r²SCAN+rVV10 predicts that Fr3NaPt2Sb4 (space group #38) has an average volume per atom of 37.4 Å³ per atom.
r²SCAN+rVV10 with HSE06 band edges predicts that SrCuAs(0001) [P63/mmc]/Ag3PS4(010) [Pmn21] has a ΔEv (SrCuAs relative to Ag3PS4) of 2.18 eV and a ΔEc (SrCuAs relative to Ag3PS4) of 0.41 eV.
PBEsol predicts that Sr2Pt3Sn (space group R-3m) has a lowest zone-centre optic mode frequency (negative when imaginary) of 75.21 cm^-1, a basal-plane ρe-ph at room temperature of 28.75 μΩ cm, a c-axis resistivity due to electron-phonon scattering at room temperature of 10.88 μΩ cm, an EPC constant λ of 0.405 and an electron mean free path at room temperature of 7.192 nm.
r²SCAN+rVV10 predicts that SnGeTe2 (space group #6) has a vibrational Helmholtz free energy at 50 K of 16 meV atom⁻¹, a vibrational Helmholtz free energy at 100 K of 7 meV atom⁻¹, a vibrational Helmholtz free energy at 200 K of -25 meV atom⁻¹, a vibrational Helmholtz free energy at 298 K of -68 meV atom⁻¹, a vibrational Helmholtz free energy at 600 K of -247 meV atom⁻¹ and a vibrational Helmholtz free energy at 1000 K of -544 meV atom⁻¹.
rev-vdW-DF2 gives YTaO4 (space group #125) (remark: doubtful: it includes the strain energy of another functional's geometry) a formation energy from the elements of -3.47 eV per atom. Measurements on YTaO4 (M' monoclinic, P2/c) find a formation enthalpy of -2067 kJ/mol (powder, 298 K, oxide melt solution calorimetry with literature oxide enthalpies).
r2SCAN predicts that the (100) surface of α-BaZn2As2 (space group Pnma) (ending in half a plane of Ba over As, Zn, Zn, As, As, Zn, Zn, As, 2 Ba and As) has a direction-averaged surface stress (tensile positive) of 0.1 N/m.
r2SCAN predicts that La2AgAuZn4 (space group #38) has a reflection dip wavelength λ_dip of 660 nm and a reflectance R(λ_dip) of 58 %.
r²SCAN+rVV10 predicts that C2H3O7PU (space group #14) has an average volume per atom of 11.5 Å³ per atom.
HSE06+BSE predicts that MgZn2O3 (space group #119) (ε_biax = +1% in the (001) plane) has a RI at 589 nm (incl. excitons) of 2.076.
HSE06 predicts that TiCoSi (space group #186) has a C33 of 262.7 GPa, a C44 of 88.23 GPa, a Poisson's ratio (Voigt–Reuss–Hill average) of 0.289, a longitudinal wave velocity of the polycrystalline aggregate of 7.423 km s⁻¹, an isotropic aggregate VS of 4.043 km s⁻¹ and a Debye temperature derived from elastic moduli of 572.8 K.
PBEsol+D3 gives MgHg2ZnTe4 (space group #160) (R3m ordering, 20% unlike pairs) (remark: doubtful: it includes the strain energy of another functional's geometry) a ΔE relative to the R3m ordered structure (40% unlike pairs) of -0.213 meV atom⁻¹.
r2SCAN gives MgIrGe2 (space group Cmcm) an Ir-5d N(EF) per eV per Ir atom of 0.28, a Ge-4s N(EF) per eV per Ge atom of 0.035 and a Ge-4p N(EF) per eV per Ge atom of 0.23.
r²SCAN+U+rVV10 predicts that RbLiFe2Br8 (space group #12) has an electron effective mass mn* (density of states) of 15 m_e, an electron effective density of states (Nc) at room temperature of 1.5e+21 cm⁻³, an energy of the next same-spin conduction band above the lowest conduction band of 0.00 eV, an effective mass (holes) of 3.1 m_e, a hole DOS mass mdh of 4.5 m_e and an effective DOS Nv (T = 300 K) of 2.4e+20 cm⁻³.
r²SCAN+rVV10 gives TiF4 (space group #2) an electron effective mass in a direction tilted 6 degrees from the a axis of 12 m_e and an electron m* at 16° relative to the c axis of 50 m_e.
r2SCAN gives SrPt4Bi (space group #216) a L* (CIELAB colour) of 76, a CIELAB red-green coordinate a* of 4, a b* of -3 and a chroma (C*ab) of 5.
r²SCAN+rVV10 predicts that La3SbN (space group #65) has a D(EF) of 0.60 per eV per atom.
PBEsol predicts that TiPt2Al (space group P4/mmm) has a lowest zone-centre optic mode frequency (negative when imaginary) of 79.20 cm^-1.
r2SCAN predicts that La2Pt3InGa4 (space group P-4m2) has an energy width ΔE of the hyperbolic window of 0.00 eV and an avg. Im ε_inter for λ from 800 to 2500 nm of 31.
r²SCAN+rVV10 with HSE06 band edges gives Ni incorporated on the Cd sublattice (Ni_Cd) in chalcopyrite CdSiSb2 an E_ZPL (electron capture, initial charge 0) of 0.64 eV, a relaxation energy for electron capture in charge state 0 of 0.08 eV, a luminescence peak if a centre of charge 0 captures an electron radiatively of 0.57 eV and a luminescence band width at room temperature for capture of an electron by the defect with charge 0 of 0.15 eV.
rVV10 gives PbGe2Br6 (space group #12) a G_VRH of 8.04 GPa, a VRH-averaged elastic modulus E of 21.22 GPa and a Poisson's ratio (Voigt–Reuss–Hill average) of 0.320.
r²SCAN and HSE06 predicts that La2MgNbO6 (space group P21/c) has a clamped-ion dielectric permittivity ε(∞) of 4.66, an ionic part of the relative permittivity of 19.9, an index of refraction (n) of 2.16, a birefringence Δn of 0.051, a R (below Eg) of 0.135 and a clamped-ion polarisability of 16.9 Å³ per formula unit.
r2SCAN gives Fe7Pt6 (space group #166) a K0 of 211 GPa.
r2SCAN gives V4InC2P (space group #187) an electric field gradient (EFG) Vzz at indium nuclei of -19.5 ×10²¹ V/m², an EFG asymmetry (In) of 0.00, an In quadrupolar coupling magnitude of 364 MHz, a highest pure quadrupole resonance frequency of indium of 60.6 MHz, an electric field gradient (EFG) Vzz at carbon nuclei of 0.24 ×10²¹ V/m² and an EFG asymmetry (C) of 0.00.
r²SCAN+rVV10 with HSE06 band edges predicts that AlAs(110) [F-43m]/Nd2S3(101) [Pnma] (remark: 4f levels left out) has a ΔEv (AlAs relative to Nd2S3) of 0.17 eV and a ΔEc (AlAs relative to Nd2S3) of 0.72 eV.
r²SCAN+rVV10 predicts that C7H13CoN12 (space group #2) has an average volume per atom of 9.2 Å³ per atom.
LDA predicts that Cd2SnS2Se (space group #156) has a lowest zone-centre optic mode frequency (negative when imaginary) of 72.14 cm^-1.
r2SCAN predicts that Ca2RhNbO6 (space group #14) (temperature: 300 K) has a frequency at which the normalised accumulated lattice thermal conductivity for 100 nm crystallites reaches 50% of 95 cm^-1 and a frequency at which the normalised accumulated lattice thermal conductivity for 100 nm crystallites reaches 90% of 276 cm^-1.
rVV10 predicts that a sheet of Te2Se (two layers, turned 180°, Te over Se) has a bilayer binding energy of 0.278 J m-2.
r²SCAN+U predicts that MgMnSnO4 (space group Imma) has a spacing between the uppermost valence band and the next one of like spin of 0.05 eV.
optB86b-vdW gives Ca4Se3 (space group #166) a computed electronic band gap of 0.00 eV.
r2SCAN gives Mg2GeO4 (space group Pnma) (at 300 K) a wavenumber below which vibrational modes carry 50% of the heat current of 83 cm^-1 and a wavenumber below which vibrational modes carry 90% of the heat current of 189 cm^-1.
r²SCAN+rVV10 predicts that C12H14O3 (space group #2) has an electron effective mass mn* (density of states) of 6.7 m_e, an electron effective density of states (Nc) at room temperature of 4.3e+20 cm⁻³, an energy separation to the next conduction band of 0.08 eV, an effective mass (holes) of 7.7 m_e, a hole DOS mass mdh of 8.3 m_e and an effective DOS Nv (T = 300 K) of 6e+20 cm⁻³.